crystal	symmetry	system	method	remark	result	experiment
B2 RhY	-	-	r²SCAN	-	e-ph coupling constant 0.104; electron mean free path (EMFP) at 300 K 25.68 nm	-
AlB2-type scandium diboride	P6/mmm, hexagonal	+4.5% [11-20]/[0001] shear strain	GGA-PBEsol	-	e-ph coupling constant 0.307; electron mean free path (EMFP) at 300 K 13.45 nm	-
cubic LaB6 (lanthanum hexaboride)	Pm-3m, cubic	external pressure of 10 GPa	GGA-PBEsol	-	e-ph coupling constant 0.186; electron mean free path (EMFP) at 300 K 30.52 nm	LaB6 (Pm-3m) at ambient pressure: electron–phonon coupling constant = 0.33 (by McMillan's formula, from superconducting transition temperature)
B2 IrAl	-	external pressure of 4 GPa	GGA-PBEsol	-	e-ph coupling constant 0.098; electron mean free path (EMFP) at 300 K 118.5 nm	-
bcc elemental potassium	-	external pressure of 2 GPa	GGA-PBEsol	doubtful	e-ph coupling constant 0.041; electron mean free path (EMFP) at 300 K 146.2 nm	K (Im-3m) at ambient pressure: electron–phonon coupling constant = 0.13 (recommended thermodynamic lambda)
rocksalt zirconium(III) nitride	-	external pressure of 16 GPa	GGA-PBEsol	-	e-ph coupling constant 0.625; electron mean free path (EMFP) at 300 K 7.382 nm	ZrN (Fm-3m) at ambient pressure: electron–phonon coupling constant = 0.67
Al (aluminium)	-	[110] axis strained uniaxially by -1%	GGA-PBEsol	-	e-ph coupling constant 0.401; electron mean free path (EMFP) at 300 K 23.47 nm	unstrained Al (Fm-3m): electron–phonon coupling constant = 0.38 (by McMillan's formula, inverted McMillan formula from Tc and the Debye temperature)
rocksalt tin monoarsenide	Fm-3m, cubic	external pressure of 1.5 GPa	GGA-PBEsol	doubtful	e-ph coupling constant 0.428	SnAs (Fm-3m) at ambient pressure: electron–phonon coupling constant = 0.62 (by McMillan's formula, from transport and heat capacity measurements)
D022 tantalum trialuminide	-	(110) plane strained biaxially by -1.2%	GGA-PBEsol	doubtful	e-ph coupling constant 0.114; electron mean free path (EMFP) at 300 K 33.10 nm	-
β-brass (CuZn)	-	external pressure of 4 GPa	GGA-PBEsol	-	e-ph coupling constant 0.286; electron mean free path (EMFP) at 300 K 18.37 nm	-
tetragonal HfRhCoAl	P4mm, tetragonal	cell parameters taken from TiRhCoAl	GGA-PBEsol	doubtful	e-ph coupling constant 0.378	-
rocksalt lanthanum monotelluride	-	-	r²SCAN	-	e-ph coupling constant 0.504; electron mean free path (EMFP) at 300 K 4.846 nm	-
B2 RuGa	-	external pressure of 6 GPa	r²SCAN	-	e-ph coupling constant 0.412; electron mean free path (EMFP) at 300 K 6.795 nm	-
rocksalt hafnium(IV) carbide	Fm-3m, cubic	-	GGA-PBEsol	-	e-ph coupling constant 0.176; electron mean free path (EMFP) at 300 K 24.07 nm	-